First-principles data

1. cubic MoSBr (F-43m, No. 216): r2SCAN meta-GGA (remark: signs depend on the cell's orientation) bare electronic contribution to r41 -2.21 pm/V
2. monoclinic Zn2HgSe3 (Cc, No. 9), Zn vacancy, at (0.0, 0.25, 0.51) on Wyckoff site 4a, growth optimized to form this defect: r2SCAN+rVV10 with HSE06 band edges defect formation energy with E_F halfway between the VBM and CBM 1.13 eV
3. tetragonal Cd2HgMgSe4 (I-42m, No. 121): r2SCAN+SOC (remark: The undoped crystal's own electrons and holes change the coefficient by 10 μV/K or more up to 10¹⁸ per cm³ at 900 K, and the second set's often at heavier doping and lower temperature too. Those values hang on the gap, and on giving electrons and holes the same relaxation time. r2SCAN usually makes a gap too narrow. HSE06 gives these bands a gap of 1.50 eV) relaxation-time-normalized electrical conductivity of the undoped crystal parallel to the a axis at 600 K 0.00015 ×10¹⁸ per Ω m s, relaxation-time-normalized electrical conductivity of the undoped crystal parallel to the a axis at 900 K 0.0088 ×10¹⁸ per Ω m s, undoped electrical conductivity over relaxation time along the c axis at 600 K 0.00015 ×10¹⁸ per Ω m s, undoped electrical conductivity over relaxation time along the c axis at 900 K 0.0086 ×10¹⁸ per Ω m s
4. monoclinic Al2GaScS6 (C2/c, No. 15): r2SCAN meta-GGA main component V_zz of the EFG tensor at Sc 1.05 ×10²¹ V/m², η_Q(Sc) 0.73, size of the Sc NMR quadrupolar coupling C_Q 5.56 MHz, highest ν_NQR(Sc) 1.12 MHz, main component V_zz of the EFG tensor at Ga -7.77 ×10²¹ V/m², η_Q(Ga) 0.24
5. trigonal BiTeI (P3m1, No. 156): revPBE (remark: it relaxed far from the starting structure) highest Γ-point phonon frequency including LO-TO splitting 143 1/cm
6. monoclinic NbCrCa2O6 (P2_1/c, No. 14): r2SCAN+U energy release (−ΔE) for reaction with water ice 0.02 eV per molecule
7. RbC9 (P6/mmm), partner: Mg(0001): r2SCAN+rVV10 work of adhesion to Mg(0001) (r2SCAN+rVV10) 0.25 J m⁻², adhesion-to-cohesion ratio for contact with magnesium (0001) at the r²SCAN-rVV10 level 0.18, r2SCAN+rVV10 interfacial energy with Mg(0001) 0.65 J m⁻²
8. NbMoSeTe3 (P-6m2), -0.75% uniaxial strain along [1-100]: rev-vdW-DF2 density of electronic states g(E) within roughly 0.4 eV on either side of the Fermi level 0.551 states/eV per atom, E_strain 0.490 meV/atom, axial stress under uniaxial loading (tensile positive) -0.704 GPa
9. tetragonal Rh5NiMg2B2 (P4/mbm, No. 127): r2SCAN+SOC net spin magnetization 0.15 T
10. Ba6O5F (C2/m): r2SCAN+D3(BJ) average volume per atom 21.0 Å³/atom
11. monoclinic TiAgCsO3 (C2/c, No. 15): r2SCAN meta-GGA average Bader charge of Cs 0.85 e, average Bader charge of Ag 0.56 e, average Bader charge of Ti 2.23 e, average Bader charge of O -1.21 e
12. Na3HF2 (P-3m1): DFT-LDA average volume per atom 11.9 Å³/atom
13. monoclinic Zr3C2N (C2/c, No. 15): r2SCAN meta-GGA Bader volume averaged over Zr sites 11.4 Å3, Bader volume averaged over C sites 14.5 Å3, Bader volume averaged over N sites 13.2 Å3
14. hexagonal Bi2RhTi6 (P-62m, No. 189): r2SCAN meta-GGA largest sphere-integrated spin magnetic moment 0.72 Bohr magnetons
15. Sm7VO4Se8 (Pbam): HSE06 hybrid DFT (remark: 4f levels left out) theoretical E_g (direct) 2.30 eV
16. rhombohedral InLi2RbCl6 (R-3, No. 148): HLE16 mean clamped-ion dielectric constant 2.194, long-wavelength refractive index n_∞ averaged over polarisation directions 1.481, refractive index difference n_e − n_o -0.078
17. La6Cu2Al (Immm): r2SCAN meta-GGA number of electrons in occupied 5d states per La atom 2.3, occupied La 5d band center relative to the Fermi level -1.31 eV, number of electrons in occupied 4f states per La atom 0.1, occupied La 4f band center relative to the Fermi level -1.07 eV, number of electrons in occupied 3d states per Cu atom 9.6, occupied Cu 3d band center relative to the Fermi level -3.34 eV
18. monoclinic In4Au5Co (Cm, No. 8), (010)-oriented surface, film 4.4 angstroms in thickness: DFT (PBEsol) density of electronic states g(E) within roughly 0.2 eV on either side of the Fermi level 0.565 states/eV per atom
19. orthorhombic VB4O7 (Cmcm, No. 63): r2SCAN+U C11 458 GPa, C12 146 GPa, C13 163 GPa, C22 294 GPa, C23 119 GPa, C33 425 GPa
20. trigonal Si3N4(10-10) with a rhombohedral BiFeO3(11-20) overlayer: r2SCAN+rVV10 shortest distance across the interface 1.63 Å
21. orthorhombic IO2F (P2_12_12_1, No. 19): r2SCAN+rVV10 b-axis hole effective mass 1.6 m_e, m_h* along c 2.7 m_e, m_h* (∥ a) 3.3 m_e
22. monoclinic RhRb4O4 (C2/m, No. 12): HSE06 hybrid DFT ΔE_f -1.10 eV per atom
23. Zn2Ga2O5 (P21): r2SCAN meta-GGA average volume per atom 10.7 Å³/atom
24. hexagonal Ni4ScB (P6/mmm, No. 191): r2SCAN meta-GGA ΔE_f -0.45 eV per atom
25. tetragonal Ga2ZnGeN4 (I-42m, No. 121), temperature: 300: Boltzmann equation in PET-MAD, on a structure that the potential relaxed and DFT didn't mean phonon thermal conductivity κ_ph at 300 K from the Peierls-Boltzmann equation with a learned interatomic potential 89.34 W/mK, lattice thermal conductivity along the most conductive direction at 300 K from the Boltzmann transport equation with a machine-learned potential 89.51 W/mK, lowest principal lattice thermal conductivity (LTC) at 300 K from a phonon BTE calculation with a machine learning potential (MLP) 89.25 W/mK, κ_L,max/κ_L,min at 300 K (MLIP, BTE) 1.00, orientation-averaged phonon thermal conductivity at 300 K excluding phonon-isotope scattering (BTE with MLIP force constants) 99.72 W/mK, average fractional linewidth Γ/ω at T = 300 K from the phonon BTE with an ML potential 0.40 %
26. tetragonal RhCoLaGe2 (I-4m2, No. 119): r2SCAN meta-GGA bulk modulus 112 GPa
27. tetragonal Ga5CoU (P4/mmm, No. 123): PET-OMat-S (machine-learned potential) average volume per atom 17.4 Å³/atom [measured: volume 17.21 Å³/atom (diffraction)]
28. LuNiPb (P63mc): r2SCAN meta-GGA ΔE_f -0.42 eV per atom
29. orthorhombic Bi2TeO5(100) with an orthorhombic YSi(001) overlayer: r2SCAN+rVV10 shortest distance across the interface 2.21 Å, interfacial dipole -0.00337 eV
30. orthorhombic RhLa5Ge2 (Pbam, No. 55): r2SCAN meta-GGA La 5d projected DOS at the Fermi level (states/eV per La atom) 0.79, La 4f projected DOS at the Fermi level (states/eV per La atom) 0.072, Rh 4d projected DOS at the Fermi level (states/eV per Rh atom) 0.15, Ge 4s projected DOS at the Fermi level (states/eV per Ge atom) 0.006, Ge 4p projected DOS at the Fermi level (states/eV per Ge atom) 0.17
31. rock salt CsI: DFT (PBEsol) bulk modulus 10 GPa [measured: CsI (CsCl type, Pm-3m): bulk modulus 12.6 GPa (286 K, adiabatic, from single-crystal constants, ultrasonic pulse)]
32. monoclinic VAgCl5 (C2/c, No. 15): r2SCAN+U+rVV10 valence band effective density of states N_v at 300 K 1.5e+20 cm⁻³, VB1–VB2 splitting in the spin channel of the VBM 0.13 eV, absolute energy difference between the majority- and minority-spin VBMs 0.04 eV